Calculated properties

With B1WC, we obtain for HgBe2Zn2STe4 [P1] a calculated VBM–CBM gap of 2.39 eV.
With DFT-HSE06, we obtain for TlAg3TiTe4 [P-43m] a calculated VBM–CBM gap of 1.88 eV.
Calculations on 21H-carborundum (biaxial ε_∥ = +1.5%, (0001) plane) with DFT-HSE06 yield a calculated VBM–CBM gap of 2.41 eV. Experiment gives unstrained SiC (4H, P63mc) a band gap of 3.23 eV (approximate).
Calculations on aluminium antimonide (AlSb) [P42/mnm] with r2SCANh yield a calculated VBM–CBM gap of 1.49 eV. As measured, AlSb (F-43m) has a band gap of 1.6 eV.
Calculations on rock-salt zinc monoxide [Fm-3m] (-1% axial strain in the [001] direction) with r2SCAN50 yield a calculated VBM–CBM gap of 6.63 eV. As measured, unstrained ZnO (wurtzite, P63mc) has a band gap of 3.44 eV (direct, low temperature).
Calculations on the (11-20) surface of C2SbSnZr4 [P-6m2] (5.1 Å thin film) with DFT-HSE06 yield a calculated VBM–CBM gap of 0.00 eV.
With DFT-r2SCAN, we obtain for AlRhSc [Imma] a calculated VBM–CBM gap of 0.00 eV.
With WC, we obtain for LaYP2 [R-3m] a calculated VBM–CBM gap of 0.00 eV.
With r2SCAN+D4+SOC, we obtain for BeCd3Te4 [Cm] a calculated VBM–CBM gap of 1.28 eV.
With DFT-HSE06, we obtain for a random alloy of Cu2Cd0.333Mg0.667SiSe4 [Pmn21] a calculated VBM–CBM gap of 1.91 eV.
Calculations on Al2Br6Pb [R3] with rev-vdW-DF2 yield a calculated VBM–CBM gap of 2.32 eV.
Calculations on Ga3In2O12Y3 [Ia-3d] with DFT-r2SCAN yield a calculated VBM–CBM gap of 3.53 eV. Measurements on Ga3In2O12Y3 (Ia-3d) find a band gap of 4.96 eV (powder, Cr3+-doped phosphor host).
Calculations on FeO6RhSr [P312] with DFT-HSE06 yield a calculated VBM–CBM gap of 1.55 eV.
With DFT-HSE06, we obtain for LiHgI3 [Cmc21] a calculated VBM–CBM gap of 2.71 eV.
With DFT-HSE06, we obtain for strontium orthovanadate (Sr3V2O8) [C2/m] a calculated VBM–CBM gap of 5.37 eV. Measurements on Sr3V2O8 (R-3m) find a band gap of 3.45 eV (powder, 295 K, UV-visible diffuse reflectance).
Calculations on AgAlTe2 [I-42d] with MS2 yield a calculated VBM–CBM gap of 1.63 eV. As measured, AgAlTe2 (I-42d) has a band gap of 2.27 eV.
Calculations on Be2Ge3O8 [P21/c] with DFT-HSE06 yield a calculated VBM–CBM gap of 4.81 eV.
Calculations on barium zinc oxide (BaZnO2) [P3121] with DFT (LDA) yield a calculated VBM–CBM gap of 2.58 eV.
Calculations on BaGe2PbRh [I4mm] with optB88-vdW yield a calculated VBM–CBM gap of 0.00 eV.
With DFT-HSE06, we obtain for BaRhV2O8 [P-3] a calculated VBM–CBM gap of 1.56 eV.
Calculations on dimagnesium plumbide (Mg2Pb) [Pnma] with DFT-HSE06 yield a calculated VBM–CBM gap of 0.00 eV.
With DFT-r2SCAN, we obtain for Rh4Sc5Zn [P4/mmm] a calculated VBM–CBM gap of 0.00 eV.
Calculations on F11NaNiZr2 [C2/m] with DFT-HSE06 yield a calculated VBM–CBM gap of 6.55 eV.
Calculations on MnO6PtSn [P42nm] with DFT-HSE06 yield a calculated VBM–CBM gap of 1.91 eV.
Calculations on dibarium titanate (Ba2TiO4) [P21/c] with DFT-HSE06 yield a calculated VBM–CBM gap of 5.74 eV.
With SCAN+rVV10, we obtain for Mg3ZnSn2O8 [P-3m1] a calculated VBM–CBM gap of 2.03 eV.
With DFT-HSE06, we obtain for K4PuO4 [P-1] a calculated VBM–CBM gap of 0.00 eV.
Calculations on Nb2Se10Sn3 [C2/m] with HSE06+D3(BJ) yield a calculated VBM–CBM gap of 0.29 eV.
With DFT-HSE06, we obtain for CsLiTe [P4/nmm] a calculated VBM–CBM gap of 3.12 eV.
Calculations on AsGaGe [Pmn21] with DFT-HSE06 yield a calculated VBM–CBM gap of 1.14 eV.
Calculations on MgRh3Sn2 [Cmmm] with DFT-r2SCAN yield a calculated VBM–CBM gap of 0.00 eV.
Calculations on AuS2ScSeSn [Cmcm] with DFT-HSE06 yield a calculated VBM–CBM gap of 0.75 eV.